Simulation summary

- KCuAs (P6$_{3}$/mmc, hexagonal): r2SCAN density ρ 3.99 g/cm³, formation energy ΔE$_{cp}$ relative to the most competing phases 83 meV per atom, energy of cohesion 2.85 eV atom⁻¹, density of states at the Fermi level 0.68 per eV per atom
- WHfSi (I4mm, tetragonal): PBE electronic density of states near the Fermi level (within about 0.2 eV) 0.453 states/eV per atom, mean Fermi speed 4.149 10⁵ m/s
- EuAuGe (Imm2): r2SCAN maximum local magnetic moment 6.83 Bohr magnetons, net magnetization 1.24 T, magnitude of the spin polarisation P at the Fermi energy 76 %, energy of the lowest non-ferromagnetic order relative to the ferromagnetic state 17 meV per magnetic atom
- MgGa2GeO6 (R3): HSE06 atomic volume 10 Å^3/atom
- EuMg$_{2}$ (P6/mmm, hexagonal): PBE bulk elastic modulus 24 GPa
- Ti$_{3}$VCN$_{3}$ (P4mm, tetragonal): SevenNet-l3i5 (machine-learned potential) heat of formation -1.4 eV atom⁻¹
- CuI doped to 10^15.5 cm⁻³ with lithium and grown at 100 °C in 10^0 bar of hydrogen with the anion chemical potential a fraction 0.8 of the way from the anion-poor to the anion-rich limit: HSE (33% exact exchange) with PBEsol spin-orbit and vibrational edge shifts (remark: hydrogen from H2 or its compound with the anion, whichever gives it the lower chemical potential) acceptor ionization energy 0.150 eV
- NaN$_{3}$ (R$\bar{3}$m, rhombohedral), +1% uniaxial strain along [11-20]: PBEsol atomic volume 15 Å^3/atom
- In2SeS (P63mc), sheet, 3 layers: PET-OMat-S+D3(BJ) (machine-learned potential) cleaving energy 0.3 J m-2
- Fe2Os(CN)6 (P-31m): r2SCAN atomic volume 14 Å^3/atom
- Ag$_{2}$Cd (R$\bar{3}$m, rhombohedral): PBEsol atomic volume 18 Å^3/atom
- ZrInN2 (P4/nmm), 2 + 2 superlattice: PBEsol electronic density of states near the Fermi level (within about 0.4 eV) 0.196 states/eV per atom
- K2Sn(BO3)2 (R-3m): HSE06 calculated E$_{g}$^dir 4.35 eV
- Hg4TeSSe2 (No. 156), 2 + 2 superlattice: PBEsol density ρ 7.887 g/cm³, mean distance to the closest neighbouring atom 2.640 angstrom, lattice parameter a 4.364 angstrom, c-axis lattice parameter 28.59 angstrom, average distance from S to its 4 nearest neighbors 2.601 angstrom, average distance from Te to its 4 nearest neighbors 2.779 angstrom
- MnO(OH) (Cmc2$_{1}$, orthorhombic): r²SCAN+U density ρ 3.92 g/cm³, formation energy ΔE$_{cp}$ relative to the most competing phases 32 meV per atom; vs experiment: MnO(OH) (phase not stated): density = 4.3 g/cm³
- Li$_{3}$YBr$_{6}$ (C2/m, monoclinic): r²SCAN+rVV10 heat of formation -1.9 eV atom⁻¹
- LuOI (P4/nmm, tetragonal): DD-r²SCANH with spin-orbit coupling bandgap difference (lowest direct − fundamental, DD-r2SCANH) 0.31 eV
- zircon-type ScPO$_{4}$: r2SCAN ε$_{∞}$ 3.55, lowest optical phonon frequency 125 cm-1, ω$_{max}$(Γ) with LO–TO splitting 1203 cm-1, maximum refractive index n over all polarization directions 1.97, maximum principal value of the scandium Born effective charge tensor 4.13 e
- TaMo (Pm-3m), on the lattice of WMo: MS2 (remark: doubtful) mean Fermi speed 8.944 10⁵ m/s
- MnAl$_{2}$O$_{4}$ (I$\bar{4}$, tetragonal): r2SCAN density ρ 3.28 g/cm³, formation energy ΔE$_{cp}$ relative to the most competing phases 115 meV per atom, energy of cohesion 5.93 eV atom⁻¹; vs experiment: MnAl2O4 (galaxite, Fd-3m): density = 4.04 g/cm³ (natural mineral)
- Ga$_{2}$InP$_{3}$ (P3m1, trigonal): PBEsol heat of formation -0.3 eV atom⁻¹
- zincblende GaAs, +1.2% uniaxial strain along [110]: GFN1-xTB (tight binding) atomic volume 24 Å^3/atom; vs experiment: unstrained GaAs (F-43m): volume = 22.59 Å³/atom (diffraction)
- RbCuO (Cmcm, orthorhombic): rev-vdW-DF2 heat of formation -1.0 eV atom⁻¹
- SnPtS$_{2}$Se$_{2}$ (Pm, monoclinic), freestanding sheet, 3 layers: PBE+D3(BJ) cleaving energy 0.5 J m-2
- U$_{2}$Ni$_{2}$Bi (P4/mbm, tetragonal): r2SCAN atomic volume 21 Å^3/atom
- Co$_{2}$Cu (R$\bar{3}$m, rhombohedral): r2SCAN atomic volume 11 Å^3/atom
- beta-Li$_{3}$Sb: PBEsol+D3(BJ) calculated smallest direct gap 2.916 eV; vs experiment: Li3Sb (Fm-3m): smallest direct gap = 3.1 eV (film, optical)
- tetragonal TmNi4B4 (P42/nmc, tetragonal): PBE bulk elastic modulus 210 GPa
- K3BrO (Pm-3m), on the lattice of K3AuO: GLLB-SC effective mass of electrons 0.48 m_e
- NbSiP (P4/nmm, tetragonal): r2SCAN magnetic moment per atom 0.0 μB per atom
- FeRuO$_{3}$F$_{2}$ (Cc, monoclinic), double counting: following, kelvin: 600: PBEsol+DMFT at 600 K, paramagnetic DMFT band gap in the paramagnetic phase 0.0 eV, maximum persistent local moment μ$_{loc}$ (one Cartesian component, paramagnetic DMFT) 4.6 Bohr magnetons, maximum instantaneous local moment along a single axis (DMFT) 4.68 Bohr magnetons
- W$_{4}$GeTe (Pmma, orthorhombic): PBE density ρ 13.50 g/cm³, formation energy ΔE$_{cp}$ relative to the most competing phases 226 meV per atom, energy of cohesion 6.43 eV atom⁻¹, density of states at the Fermi level 0.40 per eV per atom